Compound; Symmetry; Case; Functional; Remark; Result; measured
Li2(OH)Cl; Pnma, #62; -; r2SCAN meta-GGA; -; formation energy -1.8 eV per atom; -
BaSrNiWO6; F-43m, #216; -; r²SCAN+U; -; "Neel temperature 36 K; mean field temperature 49 K; Curie Weiss temperature -53 K; magnon bandwidth 13 meV; fastest magnon speed 9.2 km/s"; -
CrPt3; I4/mmm, #139; parallel spin alignment; DFT (PBEsol); -; "density of states within about 0.4 eV of the Fermi level 1.089 states/eV per atom; spin polarisation near the Fermi level 44.20 %; largest spin moment on one atom 2.195 μB"; CrPt3 (Pm-3m): ordered moment = 2.22 μB (for Cr, 300 K, ordered alloy)
ScTiCuZn; F-43m; -; r2SCAN meta-GGA; -; "elastic constant (C11) 129 GPa; elastic constant (C12) 89.6 GPa; elastic constant (C44) 64.9 GPa"; -
CsPrTiSe4; P21/m, #11; -; HSE06 hybrid DFT; 4f levels left out; calculated least direct gap 2.58 eV; -
TiV2Ge2; P4/mbm; -; r²SCAN+rVV10; -; density of states within about 0.4 eV of the Fermi level 0.512 states/eV per atom; -
YAg3Sc2Te6; C2/m, #12; -; r²SCAN+rVV10; -; "mean Bader charge (Ag) 0.32 e; mean Bader charge (Y) 1.84 e; mean Bader charge (Sc) 1.69 e; mean Bader charge (Te) -1.03 e"; -
AuSn5Se4; I4/mmm; -; r²SCAN+rVV10; -; "unscreened plasma energy of free electrons 4.36 eV; least unscreened plasma energy over polarisations 4.18 eV; lowest plasmon 15.46 eV; plasmonic quality −ε1/ε2 at 633 nm 0.00; sunlight absorbed by an opaque piece 39 %; daylight through a 10 nm film 14 %"; -
ZrTi2ZnN; P4/mmm; -; r2SCAN meta-GGA; -; "magnetisation 0.16 T; spin polarisation at Fermi level -1 %"; -
C7H7ClCuN; P21/c, #14; -; r²SCAN+SOC; -; "valence spin splitting 0.00 meV; valence spin splitting coefficient α 0.00 eV Å; conduction spin splitting 0.00 meV; conduction spin splitting coefficient α 0.00 eV Å"; -
MoFe2B4; Immm, #71; (001) in-plane biaxial strain of +2%; MACE-MPA-0 (machine-learned potential); -; volume 8 Å³ per atom; unstrained MoFe2B4 (Immm): volume = 8.47 Å³/atom (diffraction)
Ca5Si2Te2; Cmce, #64; -; r²SCAN+rVV10; -; "mean Bader charge (Ca) 1.38 e; mean Bader charge (Si) -1.92 e; mean Bader charge (Te) -1.53 e"; -
LiBiP2O7; P21, #4; -; r²SCAN shifted to the HSE06 gap; -; "refractive index at 589 nm (at 34° from c) 1.75; refractive index at 589 nm (at 12° from a) 1.78; refractive index at 589 nm (along b) 1.79"; -
Cs2RbCu2F7; I4/mmm; -; HSE06 hybrid DFT; -; sizes of the largest moments within atomic spheres (Cu) 0.83 μB; -
InIr2O6; P21/m, #11; -; r2SCAN meta-GGA; -; "shear modulus 83 GPa; Young's modulus 219 GPa"; -
CaNiSn2; Cmcm; -; r2SCAN meta-GGA; -; mean interband ε2 from 800 to 2500 nm 22; -
Ca5Au2Sb; I4/mcm, #140; -; r2SCAN meta-GGA; -; "nearest neighbours (Au–Au) 2.86 Å; nearest neighbours (Ca–Au) 3.06 Å; nearest neighbours (Ca–Sb) 3.37 Å"; -
ordered In0.6Al0.4P0.4As0.6; R3m, #160; (0001) in-plane biaxial strain of +1%; HSE06 hybrid DFT; -; lowest optical phonon at the zone centre (negative if imaginary) 39.05 cm⁻¹; -
Cs2Pr2PaS6; C2/m; -; r²SCAN+rVV10; -; "electron mass (at 16° from [101]) 0.86 m_e; electron mass (along b) 1.1 m_e; electron mass (at 6° from [10−1]) 1.6 m_e"; -
BeSiAsP(001) surface; Cc, #9; terminated by half a layer of AsP, with BeSi beneath, from the bulk band edges; HSE06 hybrid DFT; -; surface electron affinity 4.3 eV; -
smirnite (Bi2O2(TeO3)); -; H_i, growth conditions giving the lowest defect formation energy; r²SCAN+rVV10 with HSE06 band edges; -; "formation energy with Fermi level at valence band top (charge +1) -1.75 eV; formation energy with Fermi level at valence band top (charge -1) 4.05 eV"; -
ordered Ga0.2Al0.8P; Imm2, #44; Si_Al, Wyckoff position 4d (0, 0.4, 0); DD-RSH-CAM; -; "transition level above valence band (+1/0) 2.40 eV; transition level below conduction band (+1/0) 0.05 eV"; -
AgCrF4; Pmna, #53; -; r²SCAN+U; -; "electrons per atom (filled shells, Ag 4d) 9.9; band centre from the valence band top (filled shells, Ag 4d) -1.01 eV; electrons per atom (filled shells, Cr 3d) 3.8; band centre from the valence band top (filled shells, Cr 3d) -2.77 eV; electrons per atom (filled shells, F 2p) 5.6; band centre from the valence band top (filled shells, F 2p) -4.41 eV"; -
Fd-3m La2Hf2O7(110) on P42/mnm TiO2(100); -; -; r²SCAN+rVV10; -; "work of separation 0.982 J/m²; shortest distance across 1.80 Å; interface dipole -1.80 eV"; -